According to PBEsol, Ir3Pd (Pm-3m) has an isotropically averaged linear thermal expansion coefficient (TEC) at room temperature of 7.363 ×10⁻⁶ K⁻¹, a Grüneisen coefficient at a temperature of 300 K of 2.561, a Cp(300 K) of 101.52 J/(mol K) and a standard entropy at 298.15 K of 146.60 J/(mol K).

At the PBEsol level, Ge5C (I-4m2) shows a lowest optical-branch frequency at the BZ center (negative for an imaginary mode) of 65.72 cm⁻¹, an isotropically averaged linear thermal expansion coefficient (TEC) at room temperature of 5.745 ×10⁻⁶ K⁻¹, a Grüneisen coefficient at a temperature of 300 K of 0.768, a Cp(300 K) of 133.08 J/(mol K) and a standard entropy at 298.15 K of 171.78 J/(mol K).

At the PET-OMAD-S (machine-learned potential) level, nickeline (NiAs) (P63/mmc, #194) (at 2 GPa) shows a lowest optical-branch frequency at the BZ center (negative for an imaginary mode) of 135.9 cm⁻¹, an isotropically averaged linear thermal expansion coefficient (TEC) at room temperature of 12.77 ×10⁻⁶ K⁻¹, a Grüneisen coefficient at a temperature of 300 K of 2.045, a Cp(300 K) of 48.02 J/(mol K) and a standard entropy at 298.15 K of 67.10 J/(mol K). When NiAs (P63/mmc) at ambient pressure is measured, the standard entropy is 45.38 J/(mol K) (single crystal, 298.15 K).

According to a learned potential, harmonic, at constant volume, on a structure that the potential relaxed and DFT didn't, tetragonal Ag1 Lu1 Te2 (P-421m, #113) has a harmonic phonon heat capacity at 298 K calculated with a machine-learned potential of 97.6 J/(mol K).

At the PBEsol, harmonic level, tetragonal Na1 Se4 Tl3 (I422, #97) (element: Na) shows a top-to-bottom frequency ratio of the lowest-lying gap in the PBEsol phonon spectrum (1 when there is no gap) of 1.13, a PBEsol zero-point energy of 17.0 meV per atom, a vibrational entropy at 298 K (PBEsol) of 403.2 J/(mol K), a normalized first moment of the Na partial phonon DOS (PBEsol) of 85 cm⁻¹ and a PBEsol ⟨F⟩ of Na of 10 N/m.

According to r²SCAN, harmonic, at constant volume, hexagonal Ba1 Bi1 Li1 (P63/mmc, #194) has an isochoric heat capacity at 298 K from r2SCAN harmonic lattice dynamics of 70.8 J/(mol K).

According to PET-OMat, harmonic, on a structure that the potential relaxed and DFT didn't, tetragonal Ga1 Hf2 Ta5 (P4/mmm, #123) has an upper edge divided by lower edge of the lowest-frequency gap in the phonon spectrum computed with a machine-learning force field (1 without a gap) of 1, a MLIP zero-point energy E_ZPE of 21.0 meV per atom and a vibrational entropy at 298 K by a learned potential of 336.8 J/(mol K).

According to PET-OMAD-S (machine-learned potential), In1 P1 (at 6 GPa) has an isotropically averaged linear thermal expansion coefficient (TEC) at room temperature of 0.424 ×10⁻⁶ K⁻¹, a Grüneisen coefficient at a temperature of 300 K of 0.075, a Cp(300 K) of 44.28 J/(mol K) and a standard entropy at 298.15 K of 63.26 J/(mol K). As measured, In1 P1 (F-43m) at ambient pressure has a linear thermal expansion coefficient of 4.75 10⁻⁶/K (288 to 923 K), a Grüneisen parameter of 0.6 (high-temperature value, thermal expansion) and a standard entropy of 59.8 J/(mol K) (298 K). As measured, In1 P1 (zincblende, F-43m) at ambient pressure has a heat capacity of 45.2 J/(mol K) (300 K, labelled c_v).

At the PET-MAD, harmonic (on a structure that the potential relaxed and DFT didn't) level, tetragonal Ag2 Ba1 Na2 Se3 (P-4m2, #115) (element: Ba) shows an upper edge divided by lower edge of the lowest-frequency gap in the phonon spectrum computed with a machine-learning force field (1 without a gap) of 1.3, a MLIP zero-point energy E_ZPE of 21.9 meV per atom, a vibrational entropy at 298 K by a learned potential of 349.6 J/(mol K), a harmonic phonon heat capacity at 298 K calculated with a machine-learned potential of 192.8 J/(mol K), an average vibrational frequency of Ba from a machine-learning potential of 58 cm⁻¹ and an rms displacement of Ba along one axis at 298 K from a machine-learned potential of 0.155 angstrom.

According to PBEsol, quasi-harmonic to first order, at constant pressure, with the electrons' part, if any, rhombohedral Mo1 Zn9 (R-3m, #166) has an isobaric heat capacity Cp at room temperature (PBEsol) of 250 J/(mol K).

According to PBEsol, tetragonal Hg2 Pd1 (P4/mmm, #123) has a lowest optical-branch frequency at the BZ center (negative for an imaginary mode) of 47.34 cm⁻¹, an isotropically averaged linear thermal expansion coefficient (TEC) at room temperature of 11.69 ×10⁻⁶ K⁻¹, an in-plane (⊥ c) coefficient of linear thermal expansion at room temperature of 15.72 ×10⁻⁶ K⁻¹, an αc at room temperature of 3.637 ×10⁻⁶ K⁻¹, a Grüneisen coefficient at a temperature of 300 K of 1.573 and a Cp(300 K) of 75.24 J/(mol K).

According to PET-MAD, harmonic (on a structure that the potential relaxed and DFT didn't), trigonal Bi1 Cl6 Y1 (P-3, #147) has an upper edge divided by lower edge of the lowest-frequency gap in the phonon spectrum computed with a machine-learning force field (1 without a gap) of 1, a MLIP zero-point energy E_ZPE of 29.0 meV per atom, a vibrational entropy at 298 K by a learned potential of 294.4 J/(mol K) and a harmonic phonon heat capacity at 298 K calculated with a machine-learned potential of 188.8 J/(mol K).

At the PET-OMat, harmonic, on a structure that the potential relaxed and DFT didn't level, tetragonal Np1 O1 Se1 (P4/nmm, #129) shows an upper edge divided by lower edge of the lowest-frequency gap in the phonon spectrum computed with a machine-learning force field (1 without a gap) of 1.36, a MLIP zero-point energy E_ZPE of 35.1 meV per atom and a vibrational entropy at 298 K by a learned potential of 100.2 J/(mol K).

At the PBEsol level, cubic Ag1 Au1 In1 (F-43m, #216) shows a lowest optical-branch frequency at the BZ center (negative for an imaginary mode) of 110.6 cm⁻¹, an isotropically averaged linear thermal expansion coefficient (TEC) at room temperature of 12.86 ×10⁻⁶ K⁻¹, a Grüneisen coefficient at a temperature of 300 K of 1.799, a Cp(300 K) of 75.60 J/(mol K) and a standard entropy at 298.15 K of 146.34 J/(mol K).

At the PBEsol level, In3GaN4 (P-4m2) shows a lowest optical-branch frequency at the BZ center (negative for an imaginary mode) of 91.11 cm⁻¹, an isotropically averaged linear thermal expansion coefficient (TEC) at room temperature of 4.037 ×10⁻⁶ K⁻¹, a Grüneisen coefficient at a temperature of 300 K of 0.792, a Cp(300 K) of 154.48 J/(mol K) and a standard entropy at 298.15 K of 171.36 J/(mol K).

At the r²SCAN, harmonic level, cubic Cu1 Pd2 Zn1 (Fm-3m, #225) (element: Cu) shows an upper-to-lower edge frequency ratio of the lowest phonon band gap (r2SCAN, 1 if no gap) of 1, a vibrational zero-point energy at the r²SCAN level of 28.6 meV per atom, a DFT (r2SCAN) vibrational entropy at T = 298 K of 139.2 J/(mol K), a copper phonon band centre ωav (r2SCAN) of 173 cm⁻¹, a r²SCAN average force constant of copper of 121 N/m and a one-dimensional root-mean-square displacement of copper at 0 K from r2SCAN of 0.0423 angstrom.

According to PBEsol, B2 CoAl (Pm-3m) has an isotropically averaged linear thermal expansion coefficient (TEC) at room temperature of 9.074 ×10⁻⁶ K⁻¹, a Grüneisen coefficient at a temperature of 300 K of 1.666, a Cp(300 K) of 43.84 J/(mol K) and a standard entropy at 298.15 K of 41.98 J/(mol K). Measurements on CoAl (Pm-3m) find a standard entropy of 54.4 J/(mol K) (cubic, 298 K).

According to PBEsol, rock-salt RbH (Fm-3m) (remark: doubtful) has an isotropically averaged linear thermal expansion coefficient (TEC) at room temperature of 37.79 ×10⁻⁶ K⁻¹, a Grüneisen coefficient at a temperature of 300 K of 1.127, a Cp(300 K) of 40.66 J/(mol K) and a standard entropy at 298.15 K of 63.06 J/(mol K).

At the LDA level, MgO (Fm-3m) shows an isotropically averaged linear thermal expansion coefficient (TEC) at room temperature of 9.993 ×10⁻⁶ K⁻¹, a Grüneisen coefficient at a temperature of 300 K of 1.538, a Cp(300 K) of 37.06 J/(mol K) and a standard entropy at 298.15 K of 26.42 J/(mol K). Experiment gives it a linear thermal expansion coefficient of 13.5 10⁻⁶/K (approximate), a Grüneisen parameter of 1.54 (NaCl structure, from thermal data), a heat capacity of 37.15 J/(mol K) (single crystal, 298 K, macrocrystal) and a standard entropy of 6.4 cal/(mol K) (298 K, low-temperature heat capacity).

According to PBEsol, tetragonal Cu1 In1 Te2 (I-42d, #122) has a lowest optical-branch frequency at the BZ center (negative for an imaginary mode) of 49.18 cm⁻¹, an isotropically averaged linear thermal expansion coefficient (TEC) at room temperature of 7.710 ×10⁻⁶ K⁻¹, a Grüneisen coefficient at a temperature of 300 K of 0.868, a Cp(300 K) of 97.28 J/(mol K) and a standard entropy at 298.15 K of 173.40 J/(mol K). Experimentally, it has a linear thermal expansion coefficient of 8.6 10⁻⁶/K (300 K, quoted from Petrov and Shtrum) and a standard entropy of 180.8 J/(mol K) (298 K, integrated from measured Cp, low-temperature calorimetry).

According to PET-MAD, anharmonic (SCPH), at 300 K, on a structure that the potential relaxed and DFT didn't, monoclinic GaAlO3 (C2/m) (temperature: 300) has a SCPH atomic volume at room temperature using a machine learning interatomic potential of 9.95 Å³/atom and a lattice vibrational entropy at room temperature (SCPH, ML force field) of 70.0 J/(mol K).

At the PBEsol, harmonic level, hexagonal Cs1 Pa1 Se3 (P63/mmc, #194) (element: Cs) shows a top-to-bottom frequency ratio of the lowest-lying gap in the PBEsol phonon spectrum (1 when there is no gap) of 1.1, a PBEsol zero-point energy of 18.1 meV per atom, a vibrational entropy at 298 K (PBEsol) of 252.5 J/(mol K), a normalized first moment of the Cs partial phonon DOS (PBEsol) of 38 cm⁻¹ and a PBEsol ⟨F⟩ of Cs of 13 N/m.

At the PBEsol level, cubic Ca3 O4 Sr1 (Pm-3m, #221) shows an isotropically averaged linear thermal expansion coefficient (TEC) at room temperature of 13.11 ×10⁻⁶ K⁻¹, a Grüneisen coefficient at a temperature of 300 K of 1.733, a Cp(300 K) of 176.40 J/(mol K) and a standard entropy at 298.15 K of 182.16 J/(mol K).

According to r²SCAN, harmonic, tetragonal Cu2 Ge1 S4 Sr1 (I-42m, #121) (element: Cu) has an upper-to-lower edge frequency ratio of the lowest phonon band gap (r2SCAN, 1 if no gap) of 1.37, a vibrational zero-point energy at the r²SCAN level of 34.1 meV per atom, a DFT (r2SCAN) vibrational entropy at T = 298 K of 275.2 J/(mol K), a copper phonon band centre ωav (r2SCAN) of 89 cm⁻¹, a r²SCAN average force constant of copper of 36 N/m and a one-dimensional root-mean-square displacement of copper at 0 K from r2SCAN of 0.0591 angstrom.

At the PBEsol+DMFT at 600 K with a fixed double counting level, orthorhombic Cs1 Ni2 Se2 (Cmmm, #65) (double counting: fixed, kelvin: 600) shows a relative DMFT spectral weight of the magnetic ions at the poorer gap edge (taken as 0 for no gap or a gap set by a wide band) of 0.0 % and an electronic heat capacity coefficient by DMFT of 27.5 mJ/(mol K²).

According to harmonic phonons (r²SCAN+U, with PBE+U's Born charges), orthorhombic Cr1 F4 Li1 (Cmmm, #65) has an ω_upper/ω_lower of the lowest-lying phonon gap (r2SCAN+U, 1 if none) of 1, a zero-point energy (r2SCAN+U) of 61.5 meV per atom, a vibrational entropy at 298 K (r2SCAN+U) of 116.4 J/(mol K) and a r2SCAN+U harmonic constant-volume heat capacity at 298 K of 118.8 J/(mol K).

At the PET-OMAD-S (machine-learned potential) level, tetragonal Si5 Sn3 (P-4m2, #115) shows a lowest optical-branch frequency at the BZ center (negative for an imaginary mode) of 54.26 cm⁻¹, an isotropically averaged linear thermal expansion coefficient (TEC) at room temperature of 3.018 ×10⁻⁶ K⁻¹, a Grüneisen coefficient at a temperature of 300 K of 0.394, a Cp(300 K) of 176.00 J/(mol K) and a standard entropy at 298.15 K of 234.16 J/(mol K).

According to a learned potential, harmonic, on a structure that the potential relaxed and DFT didn't, tetragonal H4 Li4 Pd1 Pt3 (P4/mmm, #123) (element: H) has an upper edge divided by lower edge of the lowest-frequency gap in the phonon spectrum computed with a machine-learning force field (1 without a gap) of 1.75, a MLIP zero-point energy E_ZPE of 94.0 meV per atom, a vibrational entropy at 298 K by a learned potential of 224 J/(mol K), an average vibrational frequency of H from a machine-learning potential of 1011 cm⁻¹ and an rms displacement of H along one axis at 298 K from a machine-learned potential of 0.147 angstrom.

According to PET-OMAD-S (machine-learned potential), chalcopyrite CuGaSe2 (I-42d) has a lowest optical-branch frequency at the BZ center (negative for an imaginary mode) of 60.09 cm⁻¹, an isotropically averaged linear thermal expansion coefficient (TEC) at room temperature of 8.129 ×10⁻⁶ K⁻¹, a Grüneisen coefficient at a temperature of 300 K of 0.892, a Cp(300 K) of 95.24 J/(mol K) and a standard entropy at 298.15 K of 147.56 J/(mol K). When it is measured, the linear thermal expansion coefficient is 5.2 10⁻⁶/K (along c, 295 K).

At the PBEsol, harmonic, at constant volume level, tetragonal Ba3 S5 Ti1 (I4/mcm, #140) (element: Ba) shows a vibrational heat capacity at 298 K from PBEsol harmonic phonon calculations of 207.9 J/(mol K).

At the PBEsol level, fcc Ba shows an isotropically averaged linear thermal expansion coefficient (TEC) at room temperature of 17.04 ×10⁻⁶ K⁻¹, a Grüneisen coefficient at a temperature of 300 K of 0.584, a Cp(300 K) of 26.22 J/(mol K) and a standard entropy at 298.15 K of 62.77 J/(mol K). Experimentally, Ba (Im-3m) has a linear thermal expansion coefficient of 18 10⁻⁶/K (350 K) and a standard entropy of 62.5 J/(mol K) (298.15 K). Experimentally, Ba (bcc, Im-3m) has a Grüneisen parameter of 0.9 and a heat capacity of 28.07 J/(mol K) (298 K).

According to PET-OMAD-S (machine-learned potential), antiperovskite Ti3InC has a lowest optical-branch frequency at the BZ center (negative for an imaginary mode) of 163.4 cm⁻¹, an isotropically averaged linear thermal expansion coefficient (TEC) at room temperature of 7.508 ×10⁻⁶ K⁻¹, a Grüneisen coefficient at a temperature of 300 K of 1.405, a Cp(300 K) of 105.90 J/(mol K) and a standard entropy at 298.15 K of 121.55 J/(mol K).